Computed values

| compound | symmetry | case | method | remark | result | lab value |
|---|---|---|---|---|---|---|
| NiKRb₂F₆ | I4/mmm | (101) surface, terminated by a half-occupied layer of K over Rb | r2SCAN+U | - | μ_loc (topmost Ni atoms) 0.92 μ_B | - |
| SnHgAg₂TeSe₃ | Cm | hole carriers | r2SCAN with spin–orbit coupling | The undoped crystal's own electrons and holes change the coefficient by 10 μV/K or more up to 10¹⁹ per cm³ at 300 K, up to 10²⁰ at 600 K and up to 10²⁰ at 900 K, and the second set's often at heavier doping and lower temperature too. Those values, of which some even have their sign reversed, hang on the gap, and on giving electrons and holes the same relaxation time. r2SCAN can close a real gap. HSE06 gives these bands a gap of 0.23 eV | Seebeck coefficient α for a doping density of 1e+18/cm³ at 300 K -4 uV/K; Seebeck coefficient α for a doping density of 1e+19/cm³ at 300 K 162 uV/K; Seebeck coefficient α for a doping density of 1e+20/cm³ at 300 K 108 uV/K; Seebeck coefficient α for a doping density of 1e+21/cm³ at 300 K 55 uV/K | - |
| Sc2Co3Rh | P63/mmc | - | r2SCAN meta-GGA | - | enthalpy of formation -0.43 eV per atom | - |
| K₉HC₁₃O(OH)₈ | P1̄ | - | r2SCAN meta-GGA | - | ρ 2.10 g cm⁻³; decomposition energy (negative if stable) 44 meV atom⁻¹; energy of cohesion 4.76 eV per atom | - |
| NiCa₆Sr₂ | Fm3̄m | - | r2SCAN meta-GGA | - | bare intraband plasma frequency ħω_p 3.05 eV; lowest plasmon energy 4.48 eV; above-plasmon transparency window width 0.00 eV; plasmonic quality factor −ε1/ε2 at 633 nm 1.2; solar absorptivity of the opaque material 32 %; luminous transmittance of a 10 nm thick film 54 % | - |
| Au₃Ag₄Ge | Immm | - | r2SCAN meta-GGA | - | plasma frequency 6.60 eV; root-mean-square Fermi velocity 9.96 ×10⁵ m/s; resistivity–mean free path product (ρλ) 11.7 ×10⁻¹⁶ Ω m²; smallest intraband plasma frequency 5.72 eV; max. plasma freq. 7.02 eV; ρλ along the most favorable axis 10.5 ×10⁻¹⁶ Ω m² | - |
| Ga₄ZnRh₃Y₂ | P4̄m2 | - | r2SCAN meta-GGA | - | mean atoms-in-molecules (AIM) basin volume for Y 15.7 Å^3; mean atoms-in-molecules (AIM) basin volume for Rh 22.3 Å^3; mean atoms-in-molecules (AIM) basin volume for Zn 15.1 Å^3; mean atoms-in-molecules (AIM) basin volume for Ga 16.0 Å^3 | - |
| CuNiY | Pmma | - | r2SCAN meta-GGA | - | electric field gradient Vzz at Cu 4.82 ×10²¹ V/m²; quadrupole asymmetry parameter for copper 0.66; absolute value of the nuclear quadrupole coupling constant of copper 25.7 MHz; highest NQR transition frequency for Cu 13.7 MHz | - |
| Al₂Ni₄IrRuC | P4mm | superlattice with 1/1 periodicity | r2SCAN meta-GGA | - | reflectivity at 589 nm 57.16 %; refractive index at 589 nm 2.631; imaginary part of the refractive index at 589 nm 3.373; refractive index at 193 nm 2.144; imaginary part of the refractive index at 193 nm 1.793 | - |
| calcium ferrite (CaFe₂O₄) | Pnma | - | r2SCAN+U | - | bulk modulus 179 GPa | bulk modulus = 159 GPa (single crystal, single-crystal X-ray diffraction under pressure) |
| Al₃ZnCa | I4̄m2 | - | r2SCAN meta-GGA | - | bare intraband plasma frequency ħω_p 4.69 eV; minimum unscreened plasma energy over polarizations 2.89 eV; lowest plasmon energy 13.17 eV; solar absorptivity of the opaque material 40 %; luminous transmittance of a 10 nm thick film 15 %; spectral width of the indefinite-permittivity range 0.08 eV | - |
| tetragonal Ca₄As₂O(001) on a SiO₂(110) (I4̄2d) substrate | - | - | r2SCAN+rVV10 with HSE06 band edges | - | Ev(Ca₄As₂O) - Ev(SiO₂) 4.31 eV; Ec(Ca₄As₂O) - Ec(SiO₂) -1.66 eV | - |
| Rh₂Ni₅Cr₂ | P1̄ | - | r2SCAN meta-GGA | - | enthalpy of formation 0.02 eV per atom | - |
| MgInBr3 | Pnma | - | r2SCAN+rVV10 | - | calculated smallest valence-to-conduction band separation at the same k-point 2.48 eV | - |
| BeGdCsF₆ | P2₁/m | - | r2SCAN meta-GGA | - | enthalpy of formation -3.85 eV per atom | - |
| SiB₅C | C2/m | - | diffusion Monte Carlo on cohesion (with LDA's fixed nodes) | - | diffusion Monte Carlo cohesive energy 6.08 eV per atom | - |
| PdNb₃ | Pm3̄n | - | r2SCAN meta-GGA | - | density of states within about 0.2 eV of the Fermi energy 1.211 states/eV per atom | - |
| GaInCu₂Te₄ | I4̄ | - | r2SCAN meta-GGA | - | cell volume per atom 28.8 Å³/atom | - |
| TiLa₂O₅ | C2/m | - | r2SCAN meta-GGA | - | enthalpy of formation -3.64 eV per atom | - |
| LaNiBN | P4/nmm | neutral Ni vacancy, Ni-rich | r2SCAN meta-GGA | - | formation energy without structural relaxation 2.11 eV; ΔM_tot 0.0 μ_B | - |
| Cu₃KRb₄F₁₂ | I4/mmm | - | r2SCAN meta-GGA | - | n(F 2p) per atom summed over filled states 5.7; fluorine 2p band centre (filled states only, valence band top at zero) -3.14 eV | - |
| YScO₃ | R3̄ | - | GGA-PBEsol | - | ρ 4.699 g cm⁻³; mean distance to the closest neighbouring atom 2.104 Å; lattice parameter a 5.522 Å; unit-cell edge length c 14.60 Å; Sc-site bond length averaged over the 6 nearest neighbours 2.133 Å | YScO3 (perovskite, Pnma): density = 4.931 g/cm³ (from unit-cell volume) |
| Li2BeSiS4 | I-4 | (100) surface | r2SCAN meta-GGA | - | surface energy γ 0.58 J/m² | - |
| Zn₂Hg₂MgSe₅ | I4̄m2 | - | r2SCAN meta-GGA | - | calculated direct band gap 0.631 eV | - |
| DyLa₂Tl₃Se₆ | C2/m | - | r2SCAN+rVV10 | 4f levels left out | formation energy relative to the convex hull 5 meV atom⁻¹; ρ 6.91 g cm⁻³; formation energy with SOC -1.595 eV per atom | - |
| LuNa₃Br₆ | R3 | - | HSE06+BSE | doubtful | binding energy Eb of the lowest-energy direct exciton 1.096 eV; energy of the first bright exciton 4.632 eV; index of refraction n at a wavelength of 589 nm accounting for electron-hole attraction 1.929 | - |
| NiHfZrSi₃ | Amm2 | - | HSEsol | - | density of states within about 0.2 eV of the Fermi energy 0.399 states/eV per atom | - |
| BaPt2Zn9 | I41/amd | - | r2SCAN meta-GGA | - | electric field gradient Vzz at Ba 0.96 ×10²¹ V/m²; quadrupole asymmetry parameter for barium 0.00; absolute value of the nuclear quadrupole coupling constant of barium 5.49 MHz; highest NQR transition frequency for Ba 2.74 MHz | - |
| RuSnRhO₆ | P4₂nm | - | r2SCAN meta-GGA | - | density of states at the Fermi level with spin-orbit coupling 0.25 per eV per atom | - |
| InCu₂Sc₂ | P4₂/mnm | - | r2SCAN meta-GGA | - | real permittivity ε′ at 633 nm -2.2; optical dielectric constant (imaginary part, 633 nm) 18 | - |
| CdGe(PO4)2 | C2/m | - | r2SCAN meta-GGA | - | formation energy relative to the convex hull 8 meV atom⁻¹; energy of cohesion 4.98 eV per atom; ρ 4.56 g cm⁻³ | - |
| HgCd₂S₃ | P6₃mc | - | PET-MAD-S 1.6 (machine-learned potential) | - | enthalpy of formation -0.63 eV per atom | - |